First-principles data

GLLB-SC run on AlBP2 in R3m finished: hole effective mass (harmonic mean over directions) = 0.371 m₀
GLLB-SC run on zinc-blende boron nitride, -1% biaxial strain in the (111) plane finished: hole effective mass (harmonic mean over directions) = 0.555 m₀
DFT (r2SCAN) run on ordered Sc0.5Al0.5N in P-4m2 finished: hole effective mass (harmonic mean over directions) = 1.901 m₀
DFT-PBEsol run on Al2PAs in P3m1, -1.2% biaxial strain in the (11-20) plane finished: hole effective mass (harmonic mean over directions) = 0.337 m₀, strain energy E_s = 3.118 meV atom⁻¹, mean in-plane stress σ_∥ (positive = tensile) = -1.872 GPa
DFT-PBEsol run on geikielite (magnesium titanium trioxide) in R-3 (remark: doubtful) finished: hole effective mass (harmonic mean over directions) = 2.356 m₀
DFT (r2SCAN) run on cubic perovskite CsCdF3 in Pm-3m, +2% biaxial strain in the (001) plane, other dimensions held (remark: doubtful) finished: hole effective mass (harmonic mean over directions) = 1.038 m₀
DFT-PBE run on ZnSiN2 (zinc silicon nitride) in P3m1 finished: hole effective mass (harmonic mean over directions) = 0.582 m₀, arithmetic mean of the Voigt and Reuss shear moduli = 91.43 GPa, VRH-averaged elastic modulus E = 231.8 GPa, C11 = 299.3 GPa, C12 = 113.1 GPa
DFT (LDA) run on 3C-SiC in F-43m, +1% biaxial strain in the (110) plane finished: hole effective mass (harmonic mean over directions) = 0.505 m₀; vs expt.: unstrained SiC (3C, F-43m): hole mass 0.45 m_e
DFT (r2SCAN) run on MgGeN2 (magnesium germanium nitride) in P3m1 (remark: doubtful) finished: hole effective mass (harmonic mean over directions) = 0.634 m₀
WC run on HfSiC2 in P3m1 finished: hole effective mass (harmonic mean over directions) = 0.890 m₀
DFT-PBEsol run on HgBeS2 in R3m, +2.4% uniaxial strain along [0001] finished: hole effective mass (harmonic mean over directions) = 0.276 m₀, arithmetic mean of the Voigt and Reuss shear moduli = 30.39 GPa, VRH-averaged elastic modulus E = 79.21 GPa, C11 = 95.52 GPa, C12 = 39.65 GPa
DFT-PBE run on sellaite (magnesium difluoride), -1% uniaxial strain along [001] finished: hole effective mass (harmonic mean over directions) = 3.001 m₀
DFT (LDA) run on ordered Mg0.5Zn0.5Se in P3m1 finished: hole effective mass (harmonic mean over directions) = 0.328 m₀, arithmetic mean of the Voigt and Reuss shear moduli = 20.23 GPa, VRH-averaged elastic modulus E = 54.53 GPa, C11 = 88.87 GPa, C12 = 47.34 GPa
DFT-PBE run on otavite (cadmium(II) carbonate) finished: hole effective mass (harmonic mean over directions) = 1.790 m₀
DFT-PBE run on TlBiS2 (thallium bismuth disulfide) in R-3m finished: hole effective mass (harmonic mean over directions) = 0.216 m₀
AM05 run on GaAl3N4 in I-42m, -4.5% biaxial strain in the (100) plane (remark: doubtful) finished: hole effective mass (harmonic mean over directions) = 0.916 m₀
DFT (r2SCAN) run on Al2HgTe4 in I-4 finished: hole effective mass (harmonic mean over directions) = 0.281 m₀
LAK run on Al2YLaO6 in R32 (remark: doubtful) finished: hole effective mass (harmonic mean over directions) = 1.066 m₀
DFT-PBEsol run on ZnSnSSe in R3m finished: hole effective mass (harmonic mean over directions) = 0.523 m₀
DFT (r2SCAN) run on KTaO3 in Pm-3m, -3.6% biaxial strain in the (001) plane, other dimensions held (remark: doubtful) finished: hole effective mass (harmonic mean over directions) = 1.392 m₀
BLYP run on ordered Ge0.25Si0.75O2 in P3m1 finished: hole effective mass (harmonic mean over directions) = 1.832 m₀
GLLB-SC run on Bi2Mg2Ca in P-3m1, at 1 GPa finished: hole effective mass (harmonic mean over directions) = 0.172 m₀; vs expt.: Bi2Mg2Ca (P-3m1) at ambient pressure: hole mass 0.46 m_e (single crystal, density-of-states mass from room-temperature Seebeck and Hall data)
PBEsol+D3 run on rock-salt NaCl in Fm-3m finished: hole effective mass (harmonic mean over directions) = 1.242 m₀
DFT (LDA) run on GaIn2N3 in P-3m1, on the lattice of Sc2GaN3 (remark: doubtful) finished: hole effective mass (harmonic mean over directions) = 0.589 m₀
DFT-PBE run on GeSb2SeTe3, 2D form, +1% uniaxial strain along a shortest lattice vector (remark: doubtful) finished: hole effective mass (harmonic mean over directions) = 0.653 m₀
DFT (r2SCAN) run on YRbTe2 in R-3m finished: hole effective mass (harmonic mean over directions) = 0.358 m₀
revPBE run on Sc2TaNbN4O2 in Amm2 (remark: doubtful) finished: hole effective mass (harmonic mean over directions) = 0.525 m₀
r2SCAN+D3(BJ) run on Al3PAs2 in I-4m2 finished: hole effective mass (harmonic mean over directions) = 0.298 m₀
DFT-PBE run on ScAuNa2F6 in Fm-3m (remark: doubtful) finished: hole effective mass (harmonic mean over directions) = 2.064 m₀
GLLB-SC run on SrMgF4 in R-3m finished: hole effective mass (harmonic mean over directions) = 2.066 m₀
PW91 run on SnS2, sheet finished: hole effective mass (harmonic mean over directions) = 0.475 m₀
RPBE run on hexagonal zinc monoselenide finished: hole effective mass (harmonic mean over directions) = 0.279 m₀; vs expt.: ZnSe (zincblende, F-43m): hole mass 0.6 m_e